Calculated properties

Compound, Symmetry, System, measured, Theory, Remark, Formation energy [eV/atom]
Pb3Zn3Te5Se, Cm, -, -, PET-OMAD-S (machine-learned potential), doubtful: it includes the strain energy of another functional's geometry, -0.2
tetragonal Ba4SbTe2Cl, I4/mmm, -, -, r²SCAN, -, -2.0
rhombohedral Ba3AgUS6, R-3c, -, -, r2SCAN+rVV10, -, -1.9
tetragonal Na2CuAsTe4, I-42m, -, -, r2SCAN+SOC, doubtful: it includes the strain energy of another functional's geometry, -0.3
monoclinic Zr3Ti2S10, C2/m, "freestanding sheet, number of layers: 1", -, MACE-MPA-0+D3(BJ) (machine-learned potential), doubtful, -1.4
tetragonal BaAg2GaSn, P4/nmm, -, -, PET-MAD-S 1.6 (machine-learned potential), -, -0.4
orthorhombic SrSi, Immm, -, "SrSi (Cmcm): formation enthalpy -103.4 kJ/mol (powder, 298 K, Knudsen effusion mass spectrometry and weight loss)", r²SCAN, -, -0.5
monoclinic Mn2Sc2Se5, Cm, -, -, r2SCAN+rVV10, -, -1.5
trigonal Ta2Fe, P-3m1, -, -, r²SCAN, -, 0.1
tetragonal SnSi4CGe4, I-4m2, -, -, HSE06, doubtful: it includes the strain energy of another functional's geometry, 0.3
Ni2Ga3, P-3m1, -, -, r²SCAN, -, -0.4
tetragonal Co2B, I4/mcm, -, -, r²SCAN, -, -0.2